Calculations on tetragonal Cr5B4(112) surface [P42/mmc] with r2SCAN yield an E_vac − EF of 5.05 eV.
With r2SCAN, we obtain for tetragonal YNiCuSi2(102) surface [I-4m2] (ISPIN = 1) a γ_surf of 1.68 J m⁻².
Calculations on Rb2HgSnTe4 [I-42m] with r2SCAN+rVV10 yield a Sn–Te nearest-neighbor distance of 2.78 Å, a Hg–Te nearest-neighbor distance of 2.89 Å and a Rb–Te nearest-neighbor distance of 3.70 Å.
Calculations on the Nb5Se4 (100)/AlN (11-20) interface with r2SCAN+rVV10 yield a shortest distance across the interface of 2.08 Å and a dipole potential step across the interface of 0.0333 eV.
Calculations on a dilute Au dopant in tetragonal La3In4Ge [I4/mcm] with r2SCAN (remark: it replaces Ge; with a chemical potential of -0.89 eV for the replaced atom) yield an E_sol relative to the pure solute element of -1.05 eV.
With PET-MAD-S 1.6 (machine-learned potential), we obtain for tetragonal SrMg2AlGe [I4mm] a stiffness matrix element C44 of 38.40 GPa, a Poisson's ratio from the Hill-averaged bulk and shear moduli of 0.206, a longitudinal sound velocity vl (polycrystalline) of 5.114 km s⁻¹, an aggregate shear-wave velocity VS of 3.113 km s⁻¹ and a ΘD (elastic) of 353.2 K.
Calculations on Y4AuTeSe2 [P2/m] with r2SCAN+rVV10 yield an Y-4d N(EF) per eV per Y atom of 0.78, an Au-5d N(EF) per eV per Au atom of 0.059, a Te-5s N(EF) per eV per Te atom of 0.005, a Te-5p N(EF) per eV per Te atom of 0.087 and a Se-4p N(EF) per eV per Se atom of 0.086.
With r2SCAN, we obtain for trirutile ZnTa2O6(100) surface (7.1 Å slab) a surface IP of 7.72 eV.
Measurements on TbAs (Fm-3m) find a volume of 24.73 Å³/atom (diffraction). With r2SCAN, we obtain for NaCl-type TbAs a V/N of 24.8 Å³/atom.
Calculations on W3S8O [Cmmm] with PET-MAD-S 1.6 (machine-learned potential) yield a B0 of 93 GPa.
With PBEsol, we obtain for tetragonal Y4ScAl5 [P4/mmm] (remark: without LO-TO splitting) a maximum zone-center phonon frequency (no LO-TO splitting) of 268 1/cm.
Calculations on Cu4Be10AuGa5S20 [I-4] with r2SCAN yield a B0 of 92 GPa.
Calculations on Pd2Ir2S5 [P1] with r2SCAN+rVV10 yield an E_f of -0.38 eV per atom.
With r2SCAN, we obtain for monoclinic Ba2NbVS6 [C2/m] an effective hole mass parallel to b of 1.4 m_e, a hole effective mass at 7° from the normal to the bc plane of 1.6 m_e and a m* of holes at 7° from the c-axis of 2.7 m_e.
With GW (G0W0 from r2SCAN), we obtain for CuMgO2 [Cmme] a Z factor at the valence band edge of 0.65 and a quasiparticle weight at the conduction band minimum of 0.60.
With r2SCAN+rVV10, we obtain for the A15 W (100)/RbI (100) interface (remark: this method failed a lab check: work of separation) an ideal work of separation of 0.88 J m⁻².